Calculated properties

Compound, Space group, System, Functional, Remark, Result, expt.
BaCrNiAs₂, I4̄m2, -, r²SCAN+rVV10, doubtful, "near-Fermi-level density of states (DOS, window half-width ≈ 0.2 eV) 0.325 states/eV per atom; degree of spin polarisation around E_F 96.52 %; max. atomic spin moment m_s 2.833 μ_B", -
ZrNbMn₂, P4/mmm, -, r²SCAN+rVV10, -, "near-Fermi-level density of states (DOS, window half-width ≈ 0.2 eV) 0.614 states/eV per atom; mean Fermi speed 4.586 10⁵ m/s; degree of spin polarisation around E_F -51.41 %; max. atomic spin moment m_s 0.615 μ_B", -
AlB3N3P, Amm2, -, SCAN, -, "near-Fermi-level density of states (DOS, window half-width ≈ 0.2 eV) 0.144 states/eV per atom", -
UPdAs2, P4/nmm, -, HISS, -, "near-Fermi-level density of states (DOS, window half-width ≈ 0.2 eV) 0.331 states/eV per atom; degree of spin polarisation around E_F 41.97 %; max. atomic spin moment m_s 1.881 μ_B", "ordered moment 1.69 μB (for U, 8.7 K, neutron diffraction)"
Mn₂B, I4/mcm, ε_biax = -1.5% in the (001) plane, LDA, -, "near-Fermi-level density of states (DOS, window half-width ≈ 0.2 eV) 0.837 states/eV per atom", -
Ba2SrAu6, P6/mmm, "(10-10) surface, 14.3 Å film", WC, -, "near-Fermi-level density of states (DOS, window half-width ≈ 0.2 eV) 0.265 states/eV per atom", -
WMoGeSi₃, P4mm, "(001) in-plane biaxial strain of +2.25%, no out-of-plane cell relaxation", r²SCAN, -, "near-Fermi-level density of states (DOS, window half-width ≈ 0.2 eV) 0.081 states/eV per atom; E_strain 21.37 meV per atom; average in-plane stress (tensile positive) 10.53 GPa", -
TiNbRu₂, Cmcm, -, GGA-PBEsol, "doubtful: the average over energy may be far from the value at the Fermi level itself, and can even change the other way", "near-Fermi-level density of states (DOS, window half-width ≈ 0.2 eV) 1.018 states/eV per atom", -
Ti₂Pd₃NiGe₃, Amm2, ε_biax = +1.5% in the (001) plane, optB88-vdW, -, "near-Fermi-level density of states (DOS, window half-width ≈ 0.2 eV) 0.969 states/eV per atom", -
LiRh2NiC, P4/mmm, on the lattice of MgRh2NiC, rev-vdW-DF2, -, "near-Fermi-level density of states (DOS, window half-width ≈ 0.2 eV) 0.881 states/eV per atom; max. atomic spin moment m_s 0.000 μ_B", -
Cs₂NaVI₆, P3̄m1, -, LAK, -, "near-Fermi-level density of states (DOS, window half-width ≈ 0.2 eV) 0.531 states/eV per atom; degree of spin polarisation around E_F 99.93 %; max. atomic spin moment m_s 2.034 μ_B", -
Ba2AuCuP2, P-6m2, at 6 GPa, MS2, -, "near-Fermi-level density of states (DOS, window half-width ≈ 0.2 eV) 0.158 states/eV per atom", -
Cr₂Hf₂C₃, R3m, ε_biax = +2% in the (101̄0) plane, AM05, "doubtful: the average over energy may be far from the value at the Fermi level itself, and can even change the other way", "near-Fermi-level density of states (DOS, window half-width ≈ 0.2 eV) 0.315 states/eV per atom", -
TiTe2, R3m, -, LDA (VWN), -, "near-Fermi-level density of states (DOS, window half-width ≈ 0.2 eV) 0.711 states/eV per atom; mean Fermi speed 2.283 10⁵ m/s", -
rock-salt HgS, Fm-3m, -, HSE06, -, "near-Fermi-level density of states (DOS, window half-width ≈ 0.2 eV) 0.340 states/eV per atom; mean Fermi speed 4.982 10⁵ m/s", -
Y₃Ru₂Zn₄, C2/m, "(001) in-plane biaxial strain of +3%, no out-of-plane cell relaxation", HSEsol, -, "near-Fermi-level density of states (DOS, window half-width ≈ 0.2 eV) 0.460 states/eV per atom; E_strain 20.49 meV per atom; average in-plane stress (tensile positive) 5.364 GPa", -
LaNi3Zn2, P6/mmm, -, GGA-PBEsol, -, "near-Fermi-level density of states (DOS, window half-width ≈ 0.2 eV) 0.489 states/eV per atom; free-carrier plasma energy averaged over all directions 4.383 eV; intraband plasma frequency ω_p (E ∥ ab) 3.391 eV; Drude ħω_p (c-axis component) 5.884 eV; orientationally averaged ρλ figure of merit 13.23 10⁻¹⁶ Ω m²; (ρλ)_ab 18.55 10⁻¹⁶ Ω m²", -
CrW₃C₂N₂, P3m1, -, HSE06, -, "near-Fermi-level density of states (DOS, window half-width ≈ 0.2 eV) 0.284 states/eV per atom; shear modulus (VRH average) 287.9 GPa; E_Hill 699.4 GPa; elastic tensor component C11 741.4 GPa; elastic tensor component C12 198.5 GPa; elastic tensor component C13 228.6 GPa", -
Nb₆AgPd₃, Amm2, -, optB88-vdW, -, "near-Fermi-level density of states (DOS, window half-width ≈ 0.2 eV) 0.769 states/eV per atom", -
Hf2W7, P-3m1, -, HSE06, -, "near-Fermi-level density of states (DOS, window half-width ≈ 0.2 eV) 0.566 states/eV per atom", -
WMoIrCo, Pmmm, on the lattice of WMoIrPt, r²SCAN, -, "near-Fermi-level density of states (DOS, window half-width ≈ 0.2 eV) 0.693 states/eV per atom; mean Fermi speed 4.716 10⁵ m/s; degree of spin polarisation around E_F -26.73 %; max. atomic spin moment m_s 1.200 μ_B", -
MnTeS₂, R3̄m, ε_biax = -1% in the (0001) plane, GGA-PBEsol, -, "near-Fermi-level density of states (DOS, window half-width ≈ 0.2 eV) 0.678 states/eV per atom; mean Fermi speed 4.034 10⁵ m/s; degree of spin polarisation around E_F -38.32 %; max. atomic spin moment m_s 2.035 μ_B; K_u -1.087 MJ/m³; M_orb for the most magnetic atomic species 0.013 μ_B", -
CeNi, Cmcm, -, r²SCAN, -, "near-Fermi-level density of states (DOS, window half-width ≈ 0.2 eV) 2.012 states/eV per atom; mean Fermi speed 1.652 10⁵ m/s", -
Sr2Zn2GeSn, P-6m2, on the lattice of Ba2Zn2GeSn, MS2, doubtful, "near-Fermi-level density of states (DOS, window half-width ≈ 0.2 eV) 0.303 states/eV per atom", -
LaCo₄Si, Cmmm, -, LDA, -, "near-Fermi-level density of states (DOS, window half-width ≈ 0.2 eV) 1.650 states/eV per atom; degree of spin polarisation around E_F -64.59 %; max. atomic spin moment m_s 0.810 μ_B", -
Au4Ag3, I4/mmm, -, LDA, -, "near-Fermi-level density of states (DOS, window half-width ≈ 0.2 eV) 0.309 states/eV per atom", -
CuSnS₃, R3̄, "uniaxial strain ∥ [0001]: -2.25%, transverse dimensions constant", r²SCAN-L, -, "near-Fermi-level density of states (DOS, window half-width ≈ 0.2 eV) 0.745 states/eV per atom", -
Y₂Rh₃Ge, R3̄m, -, optB88-vdW, -, "near-Fermi-level density of states (DOS, window half-width ≈ 0.2 eV) 0.558 states/eV per atom", -
AgCuGa₂, I4/mmm, -, GGA-PBEsol, -, "near-Fermi-level density of states (DOS, window half-width ≈ 0.2 eV) 0.329 states/eV per atom; mean Fermi speed 10.44 10⁵ m/s; elastic tensor component C11 131.6 GPa; elastic tensor component C12 90.80 GPa; elastic tensor component C13 82.04 GPa; elastic tensor component C33 142.1 GPa", -
CdIrSn₂, Cmcm, -, SCAN, -, "near-Fermi-level density of states (DOS, window half-width ≈ 0.2 eV) 0.309 states/eV per atom", -
AgZr₆Al, P4/mmm, fixed MgZr₆Al cell, HSE06, -, "near-Fermi-level density of states (DOS, window half-width ≈ 0.2 eV) 0.865 states/eV per atom", -
Ti₂Ge, P6̄2m, -, GGA-PBEsol, -, "near-Fermi-level density of states (DOS, window half-width ≈ 0.2 eV) 0.595 states/eV per atom", -